BaSrAlNbO6 (F-43m); DFT-PBEsol; average linear thermal expansion coefficient at 300 K 8.468 10⁻⁶/K; macroscopic Grüneisen parameter at 300 K 1.681; heat capacity at constant pressure (300 K) 198.6 J/(mol K); entropy at 298.15 K 202.5 J/(mol K); direction-averaged optical dielectric constant 4.795; orientationally averaged refractive index in the long-wavelength limit 2.190
zircon-type hafnium(IV) silicate (HfSiO4); DFT (r2SCAN); average linear thermal expansion coefficient at 300 K 2.881 10⁻⁶/K; macroscopic Grüneisen parameter at 300 K 0.812; heat capacity at constant pressure (300 K) 99.42 J/(mol K); entropy at 298.15 K 88.38 J/(mol K) [measured: linear thermal expansion coefficient = 2.77 10⁻⁶/K (polycrystal, 298 K, high-temperature XRD)]
gallium orthovanadate (GaVO4) (Cmcm, no. 63); DFT (r2SCAN); average linear thermal expansion coefficient at 300 K 6.096 10⁻⁶/K; macroscopic Grüneisen parameter at 300 K 0.753; heat capacity at constant pressure (300 K) 107.34 J/(mol K); entropy at 298.15 K 98.40 J/(mol K)
zircon-type titanium orthosilicate (TiSiO4); PET-OMAD-S (machine-learned potential); average linear thermal expansion coefficient at 300 K 4.058 10⁻⁶/K; macroscopic Grüneisen parameter at 300 K 0.962; heat capacity at constant pressure (300 K) 100.62 J/(mol K); entropy at 298.15 K 83.10 J/(mol K)
YTi2Al9 (P-3m1, no. 164); DFT-PBEsol; average linear thermal expansion coefficient at 300 K 12.49 10⁻⁶/K; macroscopic Grüneisen parameter at 300 K 1.643; heat capacity at constant pressure (300 K) 275.8 J/(mol K); entropy at 298.15 K 290.4 J/(mol K)
β-gallium mononitride (GaN); DFT (r2SCAN); average linear thermal expansion coefficient at 300 K 3.602 10⁻⁶/K; macroscopic Grüneisen parameter at 300 K 0.834; heat capacity at constant pressure (300 K) 35.10 J/(mol K); entropy at 298.15 K 31.88 J/(mol K) [measured: GaN (P63mc): heat capacity = 35.16 J/(mol K) (300 K, handbook value), standard entropy = 36.5 J/(mol K) (powder, 298 K, heat-capacity calorimetry); GaN (hexagonal, P63mc): linear thermal expansion coefficient = 5.59 10⁻⁶/K]
SrTl (Pm-3m); DFT-PBEsol; average linear thermal expansion coefficient at 300 K 21.06 10⁻⁶/K; macroscopic Grüneisen parameter at 300 K 1.481; heat capacity at constant pressure (300 K) 51.48 J/(mol K); entropy at 298.15 K 109.74 J/(mol K)
Ga4P3N (Cm); PET-OMAD-S (machine-learned potential); average linear thermal expansion coefficient at 300 K 5.169 10⁻⁶/K; macroscopic Grüneisen parameter at 300 K 0.711; heat capacity at constant pressure (300 K) 171.44 J/(mol K); entropy at 298.15 K 203.92 J/(mol K)